Computed values

- Pt₂TeBr₂ (space group I4̄m2), temperature: 300, carriers: electrons, doping: 19: AMSET in r2SCAN with spin-orbit coupling n-type Seebeck coefficient S (10¹⁹ cm⁻³, 300 K, AMSET) -291 uV/K
- Li₂SrCu₂P₂ (space group R3̄m): r2SCAN+rVV10 mass density 4.27 g/cm^3, decomposition energy (negative if stable) -15 meV/atom, crystal binding energy relative to isolated atoms 3.72 eV per atom, N(EF) 0.15 per eV per atom
- PoS₂ (space group P3̄m1): HSE06 computed direct band gap 1.30 eV
- Li₃GaAl₂O₆ (space group C2/m): HSE06 computed band-gap energy 7.19 eV
- ⅔ F + ⅓ As on Ge(111) at +3% strain: PBEsol (remark: counted from the hydrogen-terminated face) surface stress increment 0.216 N/m
- ScPdGe (space group Pnma): r2SCAN magnetic moment per atom 0.00 Bohr magnetons per atom
- Al₄SnS₄ (space group Pa3̄): r2SCAN formation energy -0.95 eV per atom
- SnCuO2 (space group P4mm), sheet, 4 layers: PBE+D3(BJ) cleavage energy Ecl 0.39 J/m2
- SrCdSnS₄ (space group I4̄): r2SCAN+rVV10 magnetic moment per atom 0.00 Bohr magnetons per atom
- Mg₂Rh₂PdSn₄(0001) (space group P3m1): RPBE DFT (RPBE) adsorption energy for H* -0.09 eV, ΔE_ads(CO) at the RPBE level -1.08 eV, RPBE adsorption energy of H relative to that of CO 0.99 eV
- ScTe (space group Fm3̄m): r2SCAN+rVV10 mass density 5.70 g/cm^3, decomposition energy (negative if stable) 76 meV/atom, crystal binding energy relative to isolated atoms 4.65 eV per atom, N(EF) 0.73 per eV per atom; vs experiment: ScTe (hexagonal, P63/mmc): density = 5.65 g/cm³ (298 K)
- TiCoNi₂Al₂ (space group Amm2), at 4 GPa: PBEsol computed band-gap energy 0.00 eV
- pyrite-type MnSe₂ (space group Pa3̄): r2SCAN volume 21.9 Å^3/atom; vs experiment: volume = 22.02 Å³/atom (diffraction)
- GeScSbSe₄, two-dimensional crystal, bilayer, 180° twist, Se on top of Se: PBE+D3(BJ) interlayer binding energy of the bilayer 0.265 J/m2
- CsZnF₃ (space group P6₃/mmc): r2SCAN magnetic moment per atom 0.00 Bohr magnetons per atom
- Fe₂O₃ (space group Cmc2₁): PBE site magnetic moment (max.) 3.10 Bohr magnetons, saturation magnetization 0.00 T, energy change from FM to the most stable non-FM ordering -700 meV per magnetic atom; vs experiment: Fe2O3 (R-3c): ordered moment = 4.6 μB (for Fe); Fe2O3 (γ): saturation magnetisation = 0.52 T (298 K)
- LaLuZn₂ (space group Fm3̄m): PBEsol with the coupling to phonons electronic heat capacity coefficient γel 24.29 mJ/(mol K²)
- body-centered cubic Li, -0.75% (111) biaxial strain: PBEsol electron-phonon resistivity at 300 K 11.2 μΩ·cm; vs experiment: unstrained Li (Im-3m): resistivity = 8.55 μΩ cm (273 K, conductivity)
- rhombohedral BaTiO3 (space group R3m), at 5 GPa: PBEsol volume 12.3 Å^3/atom; vs experiment: BaTiO3 (R3m) at ambient pressure: volume = 12.83 Å³/atom (diffraction)
- L12 ScAl₃ (space group Pm3̄m): WC computed band-gap energy 0.00 eV
- CaAuP (space group P63/mmc): HSE06 with spin-orbit coupling Eg (HSE06+SOC) 0.00 eV
- B11 TiAu (space group P4/nmm): revPBE N(E) within ~0.2 eV of EF 0.521 states/eV per atom, Fermi velocity averaged over the Fermi surface 4.253 10⁵ m/s
- 4H-PbI₂: optB86b-vdW mass density 6.04 g/cm^3; vs experiment: PbI2 (hexagonal, layered, P-3m1): density = 6.2 g/cm³
- TlBiS2 (space group R-3m): r2SCAN computed band-gap energy 0.72 eV; vs experiment: band gap = 0.4 eV